Calculated properties

| compound | symmetry | case | expt. | theory | remark | result |
|---|---|---|---|---|---|---|
| wurtzite AlN | P63mc | Si on Al's site next to a vacancy of N | - | HSE06 | Si_Al–v_N(-4) may not be converged | (-3/-4) CTL above the VBM 5.50 eV; (-3/-4) CTL below the CBM 0.10 eV |
| Cs3Cd2InBr8 | P-3m1 | - | - | r2SCAN+rVV10 | - | mean Cs Bader volume 43.0 Å3; mean Cd Bader volume 21.6 Å3; mean In Bader volume 27.2 Å3; mean Br Bader volume 44.4 Å3 |
| HgCd2O3 | R-3m | - | - | Boltzmann equation in r2SCAN | - | relative coherence contribution to the lattice thermal conductivity at 300 K (BTE, r2SCAN) 4.96 %; ratio of maximum to minimum directional lattice thermal conductivity at 300 K from the Boltzmann transport equation with the r2SCAN functional 1.36; lattice thermal conductivity along the least conductive direction at 300 K (r2SCAN) 5.12 W/(m K); average relative linewidth ⟨Γ/ω⟩ at 300 K from the r2SCAN phonon Boltzmann equation 4.42 %; r2SCAN BTE lattice thermal conductivity at 300 K, averaged over x, y and z 5.73 W/(m K) |
| Pb3Hg2SeTe4 | R-3m | - | - | r²SCAN | - | frequency of the lowest Γ-point optical mode (negative values denote imaginary frequencies) -48.76 cm-1 |
| K3Sc2NpTe6 | C2/m | - | - | r2SCAN+rVV10 | - | maximum sphere-projected spin moment 3.82 μB |
| Be2Sn2As3P | C2 | - | - | r²SCAN | - | density of states effective mass for electrons 0.69 m₀; effective density of states at the conduction band edge at 300 K 1.4e+19 cm^-3; E_CB2 − E_CB1 0.05 eV; effective mass (holes) 0.34 m₀; m*_DOS,h 0.70 m₀; effective density of states in the valence band at 300 K 1.5e+19 cm^-3 |
| Na3UI2Br6 | C2/m | - | - | r2SCAN+U shifted to the HSE06 gap | - | refractive index n for 589 nm light polarised at 44° to the c axis 1.50; refractive index along the b axis at 589 nm 1.86; refractive index at 589 nm in a direction 45° from the a axis 2.32 |
| Au3In4 | C2/m | neutral B at an interstitial site (B_{i}), 28-atom supercell | - | r²SCAN | - | DOS within ~0.4 eV of EF 0.342 states/eV per atom |
| Ta2Te3 | C2/m | at 300 K | - | r2SCAN+rVV10 | - | 50% quantile of the κL-weighted phonon frequency distribution 33 cm-1; 90% quantile of the κL-weighted phonon frequency distribution 83 cm-1 |
| Ni2PtP | Cmcm | - | - | r²SCAN | - | reflectivity at 450 nm 45 %; reflectivity at 550 nm 50 %; reflectivity at 633 nm 56 %; reflectivity at 650 nm 57 % |
| Ti3Al5 | P4/mmm | - | - | LDA | - | DOS within ~0.2 eV of EF 0.669 states/eV per atom |
| Pb4ZrTi3O12 | I4mm | O vacancy (VO), 4b position, fractional coordinates 0, 0.5, 0.07, optimal growth conditions for forming the defect | - | r2SCAN with HSE06 band edges | - | charge-state +2 formation energy (EF at the VB maximum) -2.60 eV; charge-state 0 formation energy (EF at the VB maximum) 2.95 eV |
| C15 PrNi2 | - | - | - | r²SCAN | - | formation energy -0.22 eV atom⁻¹ |
| film of tetragonal HgCdTe2(100) [zincblende (110)] on tetragonal CdZnTe2(100) [zincblende (110)], coincidence cell 3 | - | - | - | r2SCAN+rVV10 | not checked against measurements | valence-band offset (film minus the substrate) 0.12 eV; conduction-band offset (film minus the substrate) -0.94 eV |
| Sn2GeSi | I-42d | - | - | r²SCAN | - | elastic shear modulus 39 GPa; E-modulus 97 GPa |
| BiGaTeO6 | P312 | temperature: 300 K | - | r²SCAN | - | lattice contribution to the thermal conductivity parallel to a 6.0 W/(m K); κL,b 6.0 W/(m K); c-axis phonon thermal conductivity kph 4.7 W/(m K) |
| LN-type ZnSnO3 | - | Sb replacing Sn (SbSn) | - | HSE06 | - | (+1/0) CTL above the VBM 3.13 eV; (+1/0) CTL below the CBM 0.01 eV |
| wurtsalt ZnZrN2 | - | - | - | r²SCAN | without LO-TO splitting | ω_max(Γ) 687 cm-1 |
| AlAs3O9 | Cc | - | - | r2SCAN shifted to the HSE06 gap | - | refractive index along the b axis at 589 nm 1.72; refractive index at 589 nm in a direction 59° from the a axis 1.74; refractive index n for 589 nm light polarised at 22° to the c axis 1.75 |
| monolayer BN stacked on monolayer Bi2Te2Se | - | - | - | r2SCAN+rVV10 | - | binding energy Eb 14.1 meV/Å²; interface spacing 3.60 Å; interfacial dipole -0.218 eV |
| Ca3Pd2As4 | C2/m | - | - | r²SCAN | - | L* value 71; CIELAB a* -2; CIE 1976 b* coordinate 2; C*ab 2 |
| Rb2Mo9S11 | R-3c | - | - | r²SCAN | - | real part of the relative permittivity at 633 nm 11; imaginary dielectric function ε2(633 nm) 6.4 |
| LiFe(HPO3)2 | I-42d | - | - | r2SCAN+U | - | me* 47.00 m₀ |
| C6H12N2O7Te | P-1 | - | - | r2SCAN+rVV10 shifted to the HSE06 gap | - | index of refraction at 589 nm along a principal axis tilted 28° from b 1.57; refractive index n for 589 nm light polarised at 39° to the c axis 1.82; refractive index at 589 nm in a direction 34° from the a axis 1.86 |
| Eu4As2O | I4/mmm | - | volume 26.57 Å³/atom (diffraction) | r²SCAN | - | atomic volume 25.4 Å^3/atom |
| MgAlH5 | C2221 | - | - | r²SCAN | - | atomic volume 8.9 Å^3/atom |
| Ta5Nb3 | Im-3m | - | - | r2SCAN+D3(BJ)+SOC | - | calculated bandgap energy 0.00 eV |
| TlAcSn2Cl8 | P-1 | - | - | r2SCAN+rVV10 | - | formation energy -1.75 eV atom⁻¹ |
| Rb2AgAsCl6 | Fm-3m | - | - | r2SCAN+rVV10 | - | mean Bader effective charge QB of Rb 0.89 e; mean Bader effective charge QB of Ag 0.66 e; mean Bader effective charge QB of As 1.32 e; mean Bader effective charge QB of Cl -0.63 e |
| film of tetragonal Ga2AsP(001) [zincblende (100)] on monoclinic Bi2O3(10-1) | - | - | - | r2SCAN+rVV10 with HSE06 band edges | - | valence-band offset (film minus the substrate) 1.86 eV |
| La2RhAuGa | P2_1/m | - | - | r²SCAN | - | density of states at the Fermi level 0.75 per eV per atom |
| YI3 | - | sheet, on the lattice of NpI3 | - | PBEsol | - | ionisation energy 5.80 eV |